Sr<sub>2</sub>YNi<sub>9</sub> (R-3m) / r²SCAN / magnetisation 0.17 T / spin polarisation at Fermi level -46 %
HfV<sub>3</sub>C<sub>4</sub> (Pm-3m) / r²SCAN / formation energy -0.58 eV/atom
SiF<sub>4</sub> (C2/c), (001) in-plane biaxial strain of -1% / HSE06+D3 / volume 14.9 Å³/atom; vs experiment: unstrained SiF4 (I-43m): volume = 15.83 Å³/atom (diffraction)
IrPt (P4/nmm), (100) surface, 6.8 Å film / vdW-DF / work function 4.88 eV
TaCr<sub>2</sub> in contact with GaN(0001) / r2SCAN with HSE06 band edges (remark: this method failed its lab check) / electron barrier 0.19 eV / hole barrier 2.96 eV
BiCrHfO<sub>6</sub> (P4<sub>2</sub>nm) / r2SCAN+U shifted to the HSE06 gap / refractive index at long wavelengths 2.25 / electronic permittivity 5.04 / refractive index at 589 nm 2.36 / birefringence at long wavelengths 0.193 / birefringence at 589 nm 0.220 / onset of direct absorption at 1 per μm 2.71 eV
C<sub>13</sub>H<sub>11</sub>CdCl<sub>2</sub>NO<sub>5</sub> (P2<sub>1</sub>) / r2SCAN+rVV10 / electrons per atom (filled shells, C 2p) 2.7 / band centre from the valence band top (filled shells, C 2p) -4.73 eV / electrons per atom (filled shells, O 2p) 4.8 / band centre from the valence band top (filled shells, O 2p) -3.24 eV / electrons per atom (filled shells, Cl 3p) 5.7 / band centre from the valence band top (filled shells, Cl 3p) -1.25 eV
ScCoRuIn (F-43m) / r²SCAN / states at the Fermi level 0.77 per eV per atom